DFT results

1. Ca3AsP (R-3): r2SCAN+rVV10 calculated Kane energy parameter of the lowest vertical band-to-band transition 2.75 eV, calculated blueshift of the optical absorption onset from the electronic band gap 0.09 eV
2. BeTe (F-43m): DFT-HSE06 calculated bandgap 2.7 eV; vs experiment: band gap 2.8 eV (indirect)
3. C1 Ge1 Si2 (P3m1, #156), point defect Ga_Si (next to 1 Ge and 3 Si), 25% Ga substitution: DFT-PBE density of states within about 0.4 eV of the Fermi energy 0.184 states/eV per atom
4. Mo3 W5 (R32, #155): PET-OMat-S (machine-learned potential) lowest q = 0 optical phonon frequency ν_opt (minus sign if imaginary) 106.0 cm^-1
5. O1 S1 Sr1 Zn1 (I2_12_12_1, #24): r2SCANh average volume per atom 19 Å³ per atom
6. Co2 F1 O4 P1 (C2/m, #12): r2SCAN+U calculated smallest valence-to-conduction band separation at the same k-point 3.37 eV
7. double perovskite Ba2NiWO6: r2SCAN+U average volume per atom 13 Å³ per atom; vs experiment: volume 13.11 Å³/atom (diffraction)
8. Mg3 N4 Zn3 (Pmc2_1, #26): DFT-HSE06 calculated smallest valence-to-conduction band separation at the same k-point 1.32 eV, ρ 4.49 g/cm^3